DFT-LDA run on VW2MoSi8 (space group P4/mmm) finished: mean density of states in a window of roughly ±0.4 eV centred on EF = 0.230 states/eV per atom
r2SCAN+rVV10 with HSE06 band edges run on Ir(111) in contact with β-gallia-type Ga2O3(100) finished: electron Schottky barrier = 0.917 eV [experimental value: Ir on Ga2O3 (β): Schottky barrier for electrons 1.29 eV (n-type, e-beam evaporated contact, ideality factor 1.45, I-V)]
r²SCAN run on beta-Rb2CO3 finished: volume per atom = 18.5 Å³/atom [experimental value: volume 19.13 Å³/atom (diffraction)]
r2SCAN+rVV10 run on Tl4GeS4 (space group Cc) finished: conduction-band effective mass = 0.66 mₑ
r²SCAN run on Ba5PuN4H2 (space group Amm2) finished: μ0M = 0.17 T
r²SCAN run on K4V2O7 (space group C2/m) finished: effective mass of holes normal to the (100) plane = 4.6 mₑ, hole mass along the b-axis = 5.1 mₑ, c-axis hole effective mass = 9.9 mₑ
r²SCAN run on Hf4CoP (space group P4/mcc) finished: electric field gradient Vzz at Hf = 8.11 ×10²¹ V/m², EFG asymmetry parameter η at the Hf site = 0.29, absolute value of eQV_zz/h at the hafnium nucleus = 661 MHz, max. NQR freq. (Hf) = 140 MHz, electric field gradient Vzz at Co = -0.88 ×10²¹ V/m², EFG asymmetry parameter η at the Co site = 0.00
r2SCAN+U run on RaCu(PO4)F (space group P212121) (remark: the magnetic order is undecided) finished: total magnetic moment per atom = 0.12 μ_B/atom
r2SCAN+rVV10 run on C14H16N2OS (space group P21) finished: energy separation between the two highest valence bands = 0.01 eV
r²SCAN run on Na2CaRuO4 (space group Imma) finished: minimum Ru–O interatomic distance = 1.98 angstrom, minimum Ca–O interatomic distance = 2.29 angstrom, minimum Na–O interatomic distance = 2.30 angstrom
r²SCAN run on Fe2Al9 (space group P21/c) finished: volume per atom = 15.0 Å³/atom
r²SCAN run on CsScMo2O8 (space group P-3m1) finished: first-order pressure coefficient of the electronic gap = 13.6 meV/GPa, theoretical bandgap volume deformation potential αV = -0.32 eV, theoretical volume deformation potential of the minimum direct band gap = -0.32 eV, modulus of hydrostatic compression = 23.2 GPa